compound & space group & case & functional & remark & result & experimental value \\
\hline
hexagonal MoIr3 & P6_3/mmc & - & r2SCAN & - & electronic density of states near the Fermi level (within about 0.2 eV) 0.570 states/eV per atom & - \\
CrB-type NiB & - & at 3 GPa & PBEsol & - & electronic density of states near the Fermi level (within about 0.2 eV) 0.279 states/eV per atom; ⟨vF⟩ 4.835 10⁵ m/s; isotropically averaged Drude plasma energy 4.943 eV; direction-averaged ρλ 11.02 10⁻¹⁶ Ω m² & - \\
fluorite-type PtGa2 & Fm-3m & -1% biaxial strain in the (110) plane & PBEsol & - & electronic density of states near the Fermi level (within about 0.2 eV) 0.375 states/eV per atom; ⟨vF⟩ 10.63 10⁵ m/s; isotropically averaged Drude plasma energy 8.302 eV; direction-averaged ρλ 8.041 10⁻¹⁶ Ω m²; ⟨σ∥⟩ (tension positive) -1.468 GPa & - \\
LaCu2 & P6/mmm & +0.8% uniaxial strain along [0001] & PBEsol & - & electronic density of states near the Fermi level (within about 0.2 eV) 0.601 states/eV per atom; ⟨vF⟩ 5.474 10⁵ m/s; isotropically averaged Drude plasma energy 5.228 eV; bare in-plane plasma frequency ωp,ab 5.614 eV; free-carrier plasma energy in the c direction 4.354 eV; direction-averaged ρλ 11.04 10⁻¹⁶ Ω m² & - \\
AlB2-type ZrB2 & - & - & PBEsol & - & electronic density of states near the Fermi level (within about 0.2 eV) 0.098 states/eV per atom; Hill shear modulus 244.1 GPa; polycrystalline Young's modulus (Hill) 552.6 GPa; elastic modulus C11 589.4 GPa; elastic modulus C12 54.43 GPa; elastic modulus C13 128.7 GPa & shear modulus = 220 GPa (ceramic), Young's modulus = 450 GPa (ceramic), C11 = 568 GPa (hexagonal), C12 = 56.9 GPa (single crystal, 300 K), C13 = 120.5 GPa (single crystal, 300 K) \\
(1 0 0)-oriented monoclinic ZrTa4C5 surface & C2/m & 18.3 Å film & PBE & - & electronic density of states near the Fermi level (within about 0.2 eV) 0.320 states/eV per atom & - \\
L21 ZrCu2Al & - & - & LDA+SOC & - & electronic density of states near the Fermi level (within about 0.2 eV) 0.319 states/eV per atom; ⟨vF⟩ 7.087 10⁵ m/s & - \\
HfSeTe & - & sheet, two layers, turned 180°, Te over Se & PBE & - & electronic density of states near the Fermi level (within about 0.2 eV) 0.197 states/eV per atom & - \\
hR3-CaSi2 & - & - & AM05 & - & electronic density of states near the Fermi level (within about 0.2 eV) 0.285 states/eV per atom; ⟨vF⟩ 4.122 10⁵ m/s & - \\
D022 NbPd3 & I4/mmm & - & PBEsol & - & electronic density of states near the Fermi level (within about 0.2 eV) 0.465 states/eV per atom; ⟨vF⟩ 4.591 10⁵ m/s; isotropically averaged Drude plasma energy 4.476 eV; bare in-plane plasma frequency ωp,ab 4.823 eV; free-carrier plasma energy in the c direction 3.686 eV; direction-averaged ρλ 13.13 10⁻¹⁶ Ω m² & - \\
fluorite-type LaH2 & Fm-3m & - & PBEsol & - & electronic density of states near the Fermi level (within about 0.2 eV) 0.315 states/eV per atom; ⟨vF⟩ 5.115 10⁵ m/s; Hill shear modulus 32.94 GPa; polycrystalline Young's modulus (Hill) 84.92 GPa; elastic modulus C11 92.22 GPa; elastic modulus C12 54.42 GPa & - \\
gamma-TiAl & P4/mmm & at 4 GPa & LDA & - & electronic density of states near the Fermi level (within about 0.2 eV) 0.886 states/eV per atom; ⟨vF⟩ 3.748 10⁵ m/s & - \\
δ-HfN & - & - & TPSS & - & electronic density of states near the Fermi level (within about 0.2 eV) 0.306 states/eV per atom & - \\
hexagonal TiTaCo6 & P-6m2 & - & BLYP & - & electronic density of states near the Fermi level (within about 0.2 eV) 1.108 states/eV per atom & - \\
orthorhombic Sn2AsBr & Amm2 & at 1 GPa & r2SCAN+rVV10 & doubtful & electronic density of states near the Fermi level (within about 0.2 eV) 0.106 states/eV per atom & - \\
C15 HfZn2 & Fd-3m & +1.6% biaxial strain in the (001) plane & PBEsol & - & electronic density of states near the Fermi level (within about 0.2 eV) 1.126 states/eV per atom; isotropically averaged Drude plasma energy 3.920 eV; bare in-plane plasma frequency ωp,ab 4.080 eV; free-carrier plasma energy in the c direction 3.579 eV; direction-averaged ρλ 9.478 10⁻¹⁶ Ω m²; basal-plane ρλ 8.600 10⁻¹⁶ Ω m² & - \\
NaCl-type ScAs & - & +2% biaxial strain in the (001) plane & r2SCAN & - & electronic density of states near the Fermi level (within about 0.2 eV) 0.106 states/eV per atom; isotropically averaged Drude plasma energy 2.401 eV; bare in-plane plasma frequency ωp,ab 2.349 eV; free-carrier plasma energy in the c direction 2.503 eV; direction-averaged ρλ 58.46 10⁻¹⁶ Ω m²; basal-plane ρλ 60.70 10⁻¹⁶ Ω m² & - \\
trigonal Zr2HfC3 & P-3m1 & on the lattice of Zr2TiC3 & r2SCAN & - & electronic density of states near the Fermi level (within about 0.2 eV) 0.126 states/eV per atom; isotropically averaged Drude plasma energy 3.355 eV; free-carrier plasma energy in the c direction 3.383 eV; direction-averaged ρλ 31.57 10⁻¹⁶ Ω m²; basal-plane ρλ 32.30 10⁻¹⁶ Ω m²; c-axis resistivity–mean free path product 30.20 10⁻¹⁶ Ω m² & - \\
Lu3InC & Pm-3m & - & PBEsol & - & electronic density of states near the Fermi level (within about 0.2 eV) 0.140 states/eV per atom; Hill shear modulus 78.91 GPa; polycrystalline Young's modulus (Hill) 185.1 GPa; elastic modulus C11 210.8 GPa; elastic modulus C12 35.85 GPa; elastic modulus C44 73.67 GPa & - \\
AgAl3 & R-3m & - & r2SCAN+rVV10 & - & electronic density of states near the Fermi level (within about 0.2 eV) 0.323 states/eV per atom; ⟨vF⟩ 11.28 10⁵ m/s & - \\
W2BSi & P-6m2 & on the lattice of W2CSi & LDA & - & electronic density of states near the Fermi level (within about 0.2 eV) 0.683 states/eV per atom; ⟨vF⟩ 3.649 10⁵ m/s & - \\
hexagonal ZrMoN2 & P-6m2 & - & PBEsol & - & electronic density of states near the Fermi level (within about 0.2 eV) 0.528 states/eV per atom; ⟨vF⟩ 2.597 10⁵ m/s; Hill shear modulus 136.4 GPa; polycrystalline Young's modulus (Hill) 355.9 GPa; elastic modulus C11 487.8 GPa; elastic modulus C12 200.0 GPa & - \\
B2 LuAu & Pm-3m & +3% biaxial strain in the (001) plane & r2SCAN & - & electronic density of states near the Fermi level (within about 0.2 eV) 0.467 states/eV per atom; ⟨vF⟩ 7.579 10⁵ m/s; isotropically averaged Drude plasma energy 6.154 eV; bare in-plane plasma frequency ωp,ab 6.225 eV; free-carrier plasma energy in the c direction 6.008 eV; direction-averaged ρλ 11.03 10⁻¹⁶ Ω m² & - \\
ZrHf2C3 & Immm & on the lattice of ZrTa2C3 & PBE & - & electronic density of states near the Fermi level (within about 0.2 eV) 0.140 states/eV per atom & - \\
hcp Hf & P6_3/mmc & +1.5% shear strain between [0001] and [11-20] & r2SCAN & - & electronic density of states near the Fermi level (within about 0.2 eV) 0.669 states/eV per atom; ⟨vF⟩ 4.549 10⁵ m/s; isotropically averaged Drude plasma energy 4.276 eV; direction-averaged ρλ 14.05 10⁻¹⁶ Ω m²; E(ε) − E(0) 1.003 meV/atom; τ 0.940 GPa & - \\
LaRuGa & P4/nmm & on the lattice of LaRuSi & PW91 & - & electronic density of states near the Fermi level (within about 0.2 eV) 0.860 states/eV per atom & - \\
hexagonal ZrWSi2 & P-6m2 & - & PBEsol & - & electronic density of states near the Fermi level (within about 0.2 eV) 0.764 states/eV per atom; ⟨vF⟩ 4.011 10⁵ m/s; isotropically averaged Drude plasma energy 4.713 eV; bare in-plane plasma frequency ωp,ab 4.705 eV; free-carrier plasma energy in the c direction 4.729 eV; direction-averaged ρλ 10.52 10⁻¹⁶ Ω m² & - \\
VSSe & - & nanosheet, two layers, parallel, Se over Se & PBE+D3(BJ) & - & electronic density of states near the Fermi level (within about 0.2 eV) 0.621 states/eV per atom; spin polarization ratio near the Fermi energy -1.00 %; largest local magnetic moment (spin contribution) 0.513 μB & - \\
tetragonal TaWGe4 & P4/mmm & - & PBE & - & electronic density of states near the Fermi level (within about 0.2 eV) 0.286 states/eV per atom & - \\
(0 1 0)-oriented orthorhombic TiGeSi surface & Fdd2 & 6.4 Å film & PBE & - & electronic density of states near the Fermi level (within about 0.2 eV) 0.949 states/eV per atom & - \\
hexagonal MoB & P-6m2 & on the lattice of MoC & PBE & - & electronic density of states near the Fermi level (within about 0.2 eV) 0.822 states/eV per atom; ⟨vF⟩ 4.596 10⁵ m/s & - \\
AgCNi3 & Pm-3m & on the lattice of MgCNi3 & revPBE & - & electronic density of states near the Fermi level (within about 0.2 eV) 0.872 states/eV per atom; spin polarization ratio near the Fermi energy 14.11 %; largest local magnetic moment (spin contribution) 0.218 μB & - \\